First-principles data

Within PET-OMAD-S (machine-learned potential), Ta2ZrC3 in I4/mmm is found to have a frequency of the lowest Γ-point optical mode (negative values denote imaginary frequencies) of 127.0 cm^-1, an isotropically averaged linear thermal expansion coefficient (TEC) at room temperature of 5.681 ppm/°C, a thermodynamic Grüneisen parameter γ_th at room temperature of 1.752, a C_p at room temperature of 111.60 J/(mol K) and a 298.15 K entropy of 122.34 J/(mol K).

half-Heusler niobium iron antimonide (NbFeSb) (at 12 GPa) was studied in PBEsol, where its frequency of the lowest Γ-point optical mode (negative values denote imaginary frequencies) equals 235.3 cm^-1, its isotropically averaged linear thermal expansion coefficient (TEC) at room temperature equals 4.903 ppm/°C, its thermodynamic Grüneisen parameter γ_th at room temperature equals 1.501, its C_p at room temperature equals 67.68 J/(mol K) and its 298.15 K entropy equals 77.46 J/(mol K). When NbFeSb (F-43m) at ambient pressure is measured, the linear thermal expansion coefficient is 9 10⁻⁶/K (polycrystal, 99% dense, 300 to 1073 K, push-rod dilatometer).

Within PBEsol, hexagonal cadmium monosulfide (CdS) in P63/mmc is found to have a frequency of the lowest Γ-point optical mode (negative values denote imaginary frequencies) of 58.94 cm^-1, an isotropically averaged linear thermal expansion coefficient (TEC) at room temperature of 17.81 ppm/°C, a linear thermal expansion coefficient perpendicular to the c axis at room temperature of 15.92 ppm/°C, an α_c at room temperature of 21.60 ppm/°C, a thermodynamic Grüneisen parameter γ_th at room temperature of 2.244 and a C_p at room temperature of 49.26 J/(mol K). Experimentally, CdS (P63mc) has a linear thermal expansion coefficient of 4 10⁻⁶/K (in the basal plane, 298 K), a Grüneisen parameter of 0.49 (298 K) and a heat capacity of 48.7 J/(mol K) (298 K). Experimentally, CdS (greenockite, P63mc) has a linear thermal expansion coefficient of 4 10⁻⁶/K (along c, 298 K). Experimentally, CdS (hexagonal, P63mc) has a linear thermal expansion coefficient of 4 10⁻⁶/K (300 K).

Within PET-OMAD-S (machine-learned potential), trigonal ordered InP0.5As0.5 in P3m1 is found to have a frequency of the lowest Γ-point optical mode (negative values denote imaginary frequencies) of 45.82 cm^-1, an isotropically averaged linear thermal expansion coefficient (TEC) at room temperature of 5.304 ppm/°C, a linear thermal expansion coefficient perpendicular to the c axis at room temperature of 4.555 ppm/°C, an α_c at room temperature of 6.802 ppm/°C, a thermodynamic Grüneisen parameter γ_th at room temperature of 0.651 and a C_p at room temperature of 46.66 J/(mol K).

Within PET-OMAD-S (machine-learned potential), α′-Ag3In in Pm-3m (at 7.5 GPa) is found to have a frequency of the lowest Γ-point optical mode (negative values denote imaginary frequencies) of 112.8 cm^-1, an isotropically averaged linear thermal expansion coefficient (TEC) at room temperature of 14.98 ppm/°C, a thermodynamic Grüneisen parameter γ_th at room temperature of 2.577, a C_p at room temperature of 100.28 J/(mol K) and a 298.15 K entropy of 165.08 J/(mol K). Experiment gives Ag3In (alloy, P63/mmc) at ambient pressure a linear thermal expansion coefficient of 18.63 10⁻⁶/K (343 to 523 K, thermomechanical analysis).

Within PET-OMAD-S (machine-learned potential), cubic Bi3Sr in Pm-3m is found to have a frequency of the lowest Γ-point optical mode (negative values denote imaginary frequencies) of 62.17 cm^-1, an isotropically averaged linear thermal expansion coefficient (TEC) at room temperature of 23.19 ppm/°C, a thermodynamic Grüneisen parameter γ_th at room temperature of 2.469, a C_p at room temperature of 103.92 J/(mol K) and a 298.15 K entropy of 222.08 J/(mol K).

w-boron monoarsenide (BAs) was studied in PET-OMAD-S (machine-learned potential), where its frequency of the lowest Γ-point optical mode (negative values denote imaginary frequencies) equals 114.0 cm^-1, its isotropically averaged linear thermal expansion coefficient (TEC) at room temperature equals 1.062 ppm/°C, its linear thermal expansion coefficient perpendicular to the c axis at room temperature equals 1.053 ppm/°C, its α_c at room temperature equals 1.080 ppm/°C, its thermodynamic Grüneisen parameter γ_th at room temperature equals 0.212 and its C_p at room temperature equals 34.84 J/(mol K). As measured, BAs (F-43m) has a Grüneisen parameter of 0.82 (295 K, from measured expansion). As measured, BAs (cubic, F-43m) has a linear thermal expansion coefficient of 4.2 10⁻⁶/K. As measured, BAs (zinc blende, F-43m) has a linear thermal expansion coefficient of 4.2 10⁻⁶/K (300 to 773 K, powder XRD) and a linear thermal expansion coefficient of 3.85 10⁻⁶/K (298 K, temperature-dependent X-ray diffraction). As measured, BAs (zincblende, F-43m) has a heat capacity of 31.4 J/(mol K) (300 K).

tetragonal Au4Sc in I4/m was studied in PBEsol, where its frequency of the lowest Γ-point optical mode (negative values denote imaginary frequencies) equals 77.66 cm^-1, its isotropically averaged linear thermal expansion coefficient (TEC) at room temperature equals 13.12 ppm/°C, its thermodynamic Grüneisen parameter γ_th at room temperature equals 2.629, its C_p at room temperature equals 125.45 J/(mol K) and its 298.15 K entropy equals 212.45 J/(mol K).

cristobalite-type boron arsenate (BAsO4) was studied in PBEsol, where its frequency of the lowest Γ-point optical mode (negative values denote imaginary frequencies) equals 203.3 cm^-1, its isotropically averaged linear thermal expansion coefficient (TEC) at room temperature equals 6.332 ppm/°C, its thermodynamic Grüneisen parameter γ_th at room temperature equals 0.442, its C_p at room temperature equals 89.94 J/(mol K) and its 298.15 K entropy equals 81.54 J/(mol K).

Within PET-OMAD-S (machine-learned potential), defect chalcopyrite In2HgTe4 in I-4 is found to have a frequency of the lowest Γ-point optical mode (negative values denote imaginary frequencies) of 36.67 cm^-1, an isotropically averaged linear thermal expansion coefficient (TEC) at room temperature of 14.55 ppm/°C, a thermodynamic Grüneisen parameter γ_th at room temperature of 0.912, a C_p at room temperature of 172.69 J/(mol K) and a 298.15 K entropy of 341.60 J/(mol K).

rhombohedral BiRbS2 in R-3m was studied in PBEsol, where its frequency of the lowest Γ-point optical mode (negative values denote imaginary frequencies) equals 53.57 cm^-1, its isotropically averaged linear thermal expansion coefficient (TEC) at room temperature equals 18.53 ppm/°C, its linear thermal expansion coefficient perpendicular to the c axis at room temperature equals 18.75 ppm/°C, its α_c at room temperature equals 18.09 ppm/°C, its thermodynamic Grüneisen parameter γ_th at room temperature equals 1.635 and its C_p at room temperature equals 98.44 J/(mol K).

cubic InNi2Sc in Fm-3m was studied in PET-OMAD-S (machine-learned potential), where its frequency of the lowest Γ-point optical mode (negative values denote imaginary frequencies) equals 118.2 cm^-1, its isotropically averaged linear thermal expansion coefficient (TEC) at room temperature equals 13.93 ppm/°C, its thermodynamic Grüneisen parameter γ_th at room temperature equals 2.011, its C_p at room temperature equals 97.04 J/(mol K) and its 298.15 K entropy equals 137.84 J/(mol K).